Within DFT (PBEsol), YCo2Si2 (I4/mmm) is found to have a density of 6.148 g/cm³, a mean distance to the nearest neighbour of 2.394 Å, a lattice constant a of 3.833 Å, a lattice constant c of 9.671 Å and a mean distance from the Co site to its 4 nearest neighbours of 2.247 Å. In the lab, it shows a = 3.888, c = 9.734 Å (powder, X-ray diffraction).